DFT results

[HSE06] Ag4Zn2SnSiO8 (P1, No. 1), -2.4% biaxial strain in the (100) plane: lattice parameter along the a axis = 5.727 Å, b = 5.543 Å, unit-cell parameter c = 7.006 Å, density ρ = 6.250 g/cc, mean NN distance = 1.946 Å, smallest first-neighbour distance of tin = 1.943 Å
[r2SCAN] Ti4Co3Cu (Pmmm, No. 47) (remark: doubtful): lattice parameter along the a axis = 3.010 Å, b = 4.265 Å, unit-cell parameter c = 8.491 Å, density ρ = 6.579 g/cc, mean NN distance = 2.592 Å
[r2SCAN] Mg2ScPd9 (R-3m, No. 166), at 8 GPa: lattice parameter along the a axis = 5.082 Å, unit-cell parameter c = 25.98 Å, density ρ = 9.015 g/cc, mean NN distance = 2.651 Å, smallest first-neighbour distance of scandium = 2.934 Å, largest Sc–ligand distance in the first coordination shell = 2.934 Å
[r2SCAN] PtSi4P4 (P1), As substituting for P (site 3 of 4), 25% As: lattice parameter along the a axis = 5.127 Å, b = 6.040 Å, unit-cell parameter c = 6.195 Å, average distance from the dopant site to its 4 nearest neighbors = 2.433 Å, atomic volume change ΔΩ/Ω0 = 3.161 %
[r2SCAN] Cs5AuO2Se (P4/mmm, No. 123), Zn on the Au site (Zn(Au)), 1 in 4: lattice parameter along the a axis = 5.913 Å, unit-cell parameter c = 9.694 Å, average distance from the dopant site to its 2 nearest neighbors = 1.749 Å, atomic volume change ΔΩ/Ω0 = 0.404 %
[HSE06] KBi2SbO6 (R3, No. 146): lattice parameter along the a axis = 5.948 Å, unit-cell parameter c = 15.47 Å
[PBEsol] YPtAl (P-62m) (remark: doubtful): lattice parameter along the a axis = 6.992 Å, unit-cell parameter c = 4.086 Å
[r2SCAN] OsGa3 (P42/mnm, No. 136), -2.4% biaxial strain in the (001) plane: lattice parameter along the a axis = 6.328 Å, unit-cell parameter c = 6.954 Å, density ρ = 9.527 g/cc, mean NN distance = 2.422 Å, smallest first-neighbour distance of osmium = 2.375 Å, largest Os–ligand distance in the first coordination shell = 2.881 Å
[vdW-DF-cx] rock-salt rubidium chloride (Fm-3m, No. 225): lattice parameter along the a axis = 6.589 Å [experimental value: a = 6.54 Å]
[LDA] B2 TmZn: lattice parameter along the a axis = 3.407 Å [experimental value: a = 3.514 Å (diffraction)]
[r2SCAN] WAl4 (I4/m, No. 87): lattice parameter along the a axis = 6.524 Å, unit-cell parameter c = 3.548 Å, density ρ = 6.417 g/cc, mean NN distance = 2.652 Å [experimental value: WAl4 (Cm): density 6.04 g/cm³ (X-ray)]
[r2SCAN+rVV10] In2B4PSb5 (P3m1), -1.5% biaxial strain in the (0001) plane: lattice parameter along the a axis = 3.430 Å, unit-cell parameter c = 25.18 Å, density ρ = 5.907 g/cc, mean NN distance = 2.296 Å, smallest first-neighbour distance of boron = 2.062 Å, largest B–ligand distance in the first coordination shell = 2.330 Å
[r2SCAN] BAl3Sb4 (R3m, No. 160), at 0.5 GPa: lattice parameter along the a axis = 4.199 Å, unit-cell parameter c = 41.65 Å, density ρ = 4.533 g/cc, mean NN distance = 2.520 Å, smallest first-neighbour distance of aluminum = 2.613 Å, largest Al–ligand distance in the first coordination shell = 2.670 Å
[HSE06] CdHg3MgSe5 (Imm2): lattice parameter along the a axis = 4.341 Å, b = 4.341 Å, unit-cell parameter c = 30.51 Å, density ρ = 6.548 g/cc, mean NN distance = 2.642 Å
[HSE06] MgAg2GeTe4 (Fmm2, No. 42): lattice parameter along the a axis = 8.953 Å, b = 8.958 Å, unit-cell parameter c = 12.79 Å, density ρ = 5.329 g/cc, mean NN distance = 2.682 Å
[r2SCAN] Ir3Au (R-3m, No. 166), +1% biaxial strain in the (0001) plane: lattice parameter along the a axis = 2.785 Å, unit-cell parameter c = 27.07 Å, density ρ = 21.20 g/cc, mean NN distance = 2.704 Å, smallest first-neighbour distance of iridium = 2.677 Å, largest Ir–ligand distance in the first coordination shell = 2.865 Å